DFT results

Q: What does GFN1-xTB (tight binding) give for rhombohedral InGaN2 [R-3m, No. 166]?
A: The volume is 13 Å^3/atom.

Q: What does LDA give for rhombohedral BAlSb2 [R3m, No. 160]?
A: The volume is 23 Å^3/atom.

Q: What does r2SCAN give for cubic MgCoNiGa [F-43m, No. 216]?
A: The volume is 13 Å^3/atom.

Task: estimate the r2SCAN result for trigonal Ti4C3S [P3m1, No. 156] (spin polarization neglected).
Answer: volume 11 Å^3/atom

Q: What does r²SCAN+rVV10 give for monoclinic niobium oxide dibromide (NbOBr2) [Cm, No. 8]?
A: The volume is 23 Å^3/atom.

Task: estimate the PBE result for tetragonal SrOs4B4 [P42/n, No. 86].
Answer: volume 13 Å^3/atom

Task: estimate the r2SCAN result for cubic La3Ga [Pm-3m, No. 221].
Answer: volume 30 Å^3/atom

Q: What does r²SCAN+D4 give for Sc3AsO6 [P-3]?
A: The volume is 13 Å^3/atom.

Q: What does r²SCAN+U give for monoclinic Cu3CrF12 [C2/c, No. 15]?
A: The volume is 12 Å^3/atom.

Task: estimate the r²SCAN+rVV10 result for TlAgSnTe4 [I-4].
Answer: volume 34 Å^3/atom

Task: estimate the r²SCAN+D4 result for orthorhombic LiBi3O4I2 [Amm2, No. 38].
Answer: volume 21 Å^3/atom

Task: estimate the PET-OMat-S (machine-learned potential) result for tetragonal lead titanate (at 15 gigapascals).
Answer: volume 12 Å^3/atom
As measured, PbTiO3 (P4mm) at ambient pressure has a volume of 12.62 Å³/atom (298 K, diffraction).

Task: estimate the SevenNet-0+D3(BJ) (machine-learned potential) result for rhombohedral CdCSe3 [R-3c, No. 167].
Answer: volume 23 Å^3/atom

Task: estimate the r²SCAN+rVV10 result for tetragonal Ca2Mn4As3P [P4mm, No. 99].
Answer: volume 20 Å^3/atom

Q: What does r²SCAN+rVV10 give for cubic lanthanum trihydride (LaH3) [Fm-3m, No. 225]?
A: The volume is 11 Å^3/atom.

Task: estimate the PBEsol result for anti-CdI2-type silver subfluoride (-1% [1-100] uniaxial strain).
Answer: volume 14 Å^3/atom
Experiment gives unstrained Ag2F (P-3m1) a volume of 14.56 Å³/atom (diffraction).

Task: estimate the r²SCAN+SOC result for hcp La [P63/mmc].
Answer: volume 38 Å^3/atom
Experiment gives La (Fm-3m) a volume of 37.30 Å³/atom (diffraction).

Q: What does PBE give for La3SnN [Pm-3m]?
A: The volume is 27 Å^3/atom.

Task: estimate the vdW-DF result for CdCl2-type cadmium bromide [R-3m, No. 166].
Answer: volume 31 Å^3/atom

Task: estimate the PET-OMAD-S (machine-learned potential) result for cubic IrPt3 [Pm-3m, No. 221].
Answer: volume 15 Å^3/atom

Task: estimate the PET-OMAD-S (machine-learned potential) result for B2 MgAg [Pm-3m, No. 221] (+1.6% (110) biaxial strain).
Answer: volume 18 Å^3/atom
Experiment gives unstrained MgAg (Pm-3m) a volume of 18.00 Å³/atom (diffraction).

Q: What does PBEsol give for tetragonal AlCu [P4/mmm, No. 123]?
A: The volume is 13 Å^3/atom.
In the lab, AlCu (C2/m) shows a volume of 14.03 Å³/atom (diffraction).

Task: estimate the r²SCAN+rVV10 result for trigonal In4Sn [P-3m1, No. 164].
Answer: volume 26 Å^3/atom

Q: What does r²SCAN+rVV10 give for 2H-copper indium oxide?
A: The volume is 14 Å^3/atom.
Experiment gives CuInO2 (R-3m) a volume of 13.60 Å³/atom (diffraction).

Task: estimate the PBEsol result for rhombohedral Zr2TaB6 [R-3m, No. 166].
Answer: volume 10 Å^3/atom

Task: estimate the r2SCAN result for rock-salt cesium bromide [Fm-3m, No. 225].
Answer: volume 49 Å^3/atom

Task: estimate the r2SCAN result for tetragonal Pd8Zn2P [P4/mmm, No. 123].
Answer: volume 15 Å^3/atom

Q: What does LDA give for NaCl-type scandium phosphide?
A: The volume is 18 Å^3/atom.
Experiment gives it a volume of 18.74 Å³/atom (diffraction).

Q: What does r2SCAN give for orthorhombic Sr2Be2AsP3 [Imm2, No. 44]?
A: The volume is 19 Å^3/atom.

Q: What does vdW-DF-C09 give for zinc-blende indium phosphide [F-43m, No. 216] (+1.5% (001) biaxial strain)?
A: The volume is 26 Å^3/atom.
In the lab, unstrained InP (F-43m) shows a volume of 25.27 Å³/atom (diffraction).

Task: estimate the PBEsol result for orthorhombic Nd3TaO7 [C2221, No. 20].
Answer: volume 14 Å^3/atom
Experiment gives Nd3TaO7 (C2221) a volume of 14.38 Å³/atom (298 K, diffraction).

Q: What does r²SCAN+rVV10 give for rhombohedral KInO [R3m, No. 160]?
A: The volume is 20 Å^3/atom.